As measured, ZnS (F-43m) has a thermal conductivity of 27 W/(m K) (300 K). At the PBEsol level, zinc-blende ZnS (F-43m) (temperature: 300) shows a largest eigenvalue of the κ_l tensor at 300 K (Peierls–Boltzmann equation, DFT-PBEsol) of 40.90 W/(m·K), an average lattice thermal conductivity of the isotopically pure crystal at 300 K (BTE, PBEsol) of 47.29 W/(m·K), a relative contribution of four-phonon processes to the scattering of heat-carrying modes at 300 K, from the Boltzmann transport equation with the PBEsol functional of 26.4 %, a phonon mean free path at 50% cumulative lattice thermal conductivity at 300 K (BTE, PBEsol) of 368.0 nm, a lattice thermal conductivity along the a axis at 300 K from the Boltzmann transport equation with the PBEsol functional of 40.90 W/(m·K) and a BTE-calculated LTC parallel to the b axis at 300 K using the PBEsol functional of 40.90 W/(m·K).
At the PBEsol level, orthorhombic Cs2SiAs2 (Ibam) (temperature: 300) shows a largest eigenvalue of the κ_l tensor at 300 K (Peierls–Boltzmann equation, DFT-PBEsol) of 1.85 W/(m·K), an average lattice thermal conductivity of the isotopically pure crystal at 300 K (BTE, PBEsol) of 0.91 W/(m·K), a relative contribution of four-phonon processes to the scattering of heat-carrying modes at 300 K, from the Boltzmann transport equation with the PBEsol functional of 12.0 %, a phonon mean free path at 50% cumulative lattice thermal conductivity at 300 K (BTE, PBEsol) of 9.1 nm, a lattice thermal conductivity along the a axis at 300 K from the Boltzmann transport equation with the PBEsol functional of 0.48 W/(m·K) and a BTE-calculated LTC parallel to the b axis at 300 K using the PBEsol functional of 0.37 W/(m·K).
At the PBEsol level, rhombohedral CoBO3 (R-3c) (temperature: 300) shows a largest eigenvalue of the κ_l tensor at 300 K (Peierls–Boltzmann equation, DFT-PBEsol) of 59.86 W/(m·K), an average lattice thermal conductivity of the isotopically pure crystal at 300 K (BTE, PBEsol) of 59.02 W/(m·K), a relative contribution of four-phonon processes to the scattering of heat-carrying modes at 300 K, from the Boltzmann transport equation with the PBEsol functional of 2.5 %, a phonon mean free path at 50% cumulative lattice thermal conductivity at 300 K (BTE, PBEsol) of 93.4 nm, a lattice thermal conductivity along the a axis at 300 K from the Boltzmann transport equation with the PBEsol functional of 59.86 W/(m·K) and a BTE-calculated LTC parallel to the b axis at 300 K using the PBEsol functional of 59.86 W/(m·K).